bcc Li(110)/trigonal BeF2(10-10) / r2SCAN+rVV10 with HSE06 band edges (remark: this method failed a lab check: a barrier's change between two metals on one substrate) / electron barrier: 2.69 eV / hole barrier: 8.37 eV
rhombohedral ZrSnO3 (R-3, No. 148) / r2SCAN+rVV10 / free path beyond which half of the heat is carried at 300 K by the Boltzmann equation in r2SCAN: 117.5 nm / mean lattice thermal conductivity with one isotope of each element at 300 K by the Boltzmann equation in r2SCAN: 11.15 W/(m K) / share of the heat-carrying phonons' scattering that is by four-phonon collisions at 300 K by the Boltzmann equation in r2SCAN: 5.3 % / rise in the lattice thermal conductivity in r2SCAN with dispersion forces at 300 K with one isotope of each element: 1.6 %
monoclinic GdY3Fe4O12 (Pm, No. 6) / r2SCAN+U / effective density of valence states at 300 K: 1.2e+20 per cm³ / distance to the next valence band of its spin: 0.00 eV / distance to the valence top of the other spin: 0.00 eV
orthorhombic BaMoOF4 (Pbcm, No. 57), (110) surface plane, top layer F, then Ba, from the bulk band edges / r2SCAN+U / surface ionization energy: 5.36 eV
glassy silicon strontium scandium oxide (Si0.53Sr0.4Sc0.07O1.565) / r2SCAN (remark: a learned potential made the glass) / formation energy: -3.165 eV/atom
triclinic C8H18Cl3O5Pr (P-1, No. 2) / r2SCAN+rVV10 shifted to the HSE06 gap / refractive index at long wavelengths: 1.65 / electronic permittivity: 2.71 / refractive index at 589 nm: 1.66 / birefringence at long wavelengths: 0.022 / birefringence at 589 nm: 0.024 / Abbe number: 55
beta-silicon triboride, Mn incorporated on the Si sublattice / r2SCAN, against HSE06's band edges / defect's acceptor level, above the valence-band top: 1.55 eV / defect's deepest level, from the nearer band edge: 0.63 eV
tetragonal WOI3 (P42/mnm, No. 136) / r2SCAN+U+rVV10 / rms displacement along one axis at 0 K (W): 0.032 Å / rms displacement along one axis at 0 K (O): 0.056 Å / rms displacement along one axis at 0 K (I): 0.043 Å
tetragonal Ba2Pt5P (I4mm, No. 107) / r2SCAN / states at the Fermi level: 0.19 per eV per atom
Zn2MnV3O8 (C2/m) / r2SCAN+U / energy above hull: 11 meV/atom / density: 5.18 g/cm³
C4H8MoNO3S2 (P21) / r2SCAN+rVV10 / energy above hull: 185 meV/atom / cohesive energy: 4.49 eV/atom / density: 2.13 g/cm³
tetragonal Ti4AuIn3 (P4/mmm, No. 123), on the lattice of Zr4AuIn3 / r2SCAN / resistivity at 300 K: 59.5 μΩ cm
cubic Cr3Ga (Pm-3n, No. 223) / r2SCAN / electrons per atom (filled shells, Cr 3d): 5.0 / band centre from the Fermi level (filled shells, Cr 3d): -2.52 eV / electrons per atom (filled shells, Ga 4s): 1.2 / band centre from the Fermi level (filled shells, Ga 4s): -7.63 eV / electrons per atom (filled shells, Ga 4p): 2.7 / band centre from the Fermi level (filled shells, Ga 4p): -3.45 eV
I4/mmm TaNi2(110) on R-3c Ga2O3(0001) / r2SCAN+rVV10 with HSE06 band edges (remark: this method failed a lab check: a barrier's change between two metals on one substrate) / electron barrier: 0.655 eV / hole barrier: 3.98 eV
rhombohedral praseodymium aluminate / BLYP / volume: 11.3 Å³ per atom [lab value: volume 10.78 Å³/atom (diffraction)]
orthorhombic Be2ZnSSe2 (Cmc21, No. 36) / TPSS (remark: doubtful: it includes the strain energy of another functional's geometry) / energy of formation: -0.84 eV per atom
Hf2SnSb3 (P-4m2), 119Sn Mössbauer spectrum / r2SCAN / isomer shift against CaSnO3 or SnO2 (Sn): 2.00 mm/s / quadrupole splitting (Sn): 2.16 mm/s / field gradient Vzz (Sn): -26.0 ×10²¹ V/m² / field gradient's asymmetry (Sn): 0.00
triclinic BaAg2VSe3S (P1, No. 1), (1-11) surface plane, top layer SeS, then BaAg2V / r2SCAN+rVV10 / work function: 5.07 eV
orthorhombic CrOCl (chromium(III) oxychloride) (Pmmn, No. 59) / r2SCAN (remark: the magnetic order is undecided) / net moment: 1.00 μB per atom
orthorhombic Zn2SnGeN4 (Pmn21, No. 31) / r2SCAN (remark: signs depend on the cell's orientation) / Pockels coefficient (r13): -1.08 pm/V / Pockels coefficient (r23): -0.80 pm/V / Pockels coefficient (r33): 0.65 pm/V / Pockels coefficient (r51): -0.64 pm/V / Pockels coefficient (r42): -0.40 pm/V
monoclinic Mn2As2O7 (manganese pyroarsenate) (C2/m, No. 12) / the RPA on the spins' coupling (on r2SCAN+U's orbitals) (remark: too small to rank the orders) / lead of parallel spins by the RPA: -3 meV per magnetic atom
RuV on amorphous ZrO2 / r2SCAN (remark: a learned potential made the glass; this method failed a lab check: effective work function on HfO₂) / effective work function: 4.10 eV
trigonal MgAl2Si2 (P-3m1, No. 164) / r2SCAN / bulk modulus: 70 GPa
tetragonal Sn(101)/InSe(0001) (P-6m2) / r2SCAN+rVV10 with HSE06 band edges (remark: this method failed a lab check: a barrier's change between two metals on one substrate) / electron barrier: -0.14 eV / hole barrier: 1.24 eV